AuSb2 (Pa-3): calculated and measured properties

### Formation energy
| source | value | notes |
|---|---|---|
| measured | -19.46 kJ/mol, or -0.06723 eV/atom | formation enthalpy, 298 K |
| measured | -19.5 kJ/mol, or -0.0674 eV/atom | formation enthalpy, 298 K |
| measured | -16.2 kJ/mol, or -0.05597 eV/atom | formation enthalpy, 298 K, solution calorimetry in liquid Sb |
| measured | -4.65 kcal/mol, or -0.0672 eV/atom | formation enthalpy, 298 K |
| MACE-MPA-0 (machine-learned potential) | -0.081 eV/atom | calculated |
| PET-OMAD-S (machine-learned potential) | -0.087 eV/atom | calculated |
| r2SCAN+rVV10 | -0.055 eV/atom | calculated |
| r²SCAN | -0.06 eV/atom | calculated |
| the RPA on formation and cohesion (on PBEsol's orbitals) | -0.05 eV/atom | calculated |
| GGA-PBEsol | -0.1 eV/atom | calculated |
| PET-MAD-S 1.6 (machine-learned potential) | -0.053 eV/atom | calculated |
| GGA-PBE | -0.081 eV/atom | calculated |
| revTPSS | -0.055 eV/atom | calculated |

### Band gap
| source | value | notes |
|---|---|---|
| measured | 0 eV | a metal, no gap |
| LDA | 0.00 eV | calculated |
| PBE+D4 | 0.00 eV | calculated |
| GGA-PBEsol | 0.00 eV | calculated |
| vdW-DF2 | 0.00 eV | calculated |
| revPBE | 0.00 eV | calculated |
| r²SCAN | 0.00 eV | calculated |
| PW91 | 0.00 eV | calculated |
| WC | 0.00 eV | calculated |
| optB86b-vdW | 0.00 eV | calculated |
| LDA (VWN) | 0.00 eV | calculated |
| r2SCAN+D4 | 0.00 eV | calculated |
| GGA-PBE | 0.00 eV | calculated |
| revTPSS | 0.00 eV | calculated |
| r2SCAN+rVV10 | 0.00 eV | calculated |

### Debye temperature
| source | value | notes |
|---|---|---|
| measured | 152 K | from 197Au recoil-free fraction, Mössbauer recoil-free fraction |
| GGA-PBEsol | 196.1 K | calculated |
| r²SCAN | 200 K | calculated |
| PET-OMAD-S (machine-learned potential) | 180.3 K | calculated |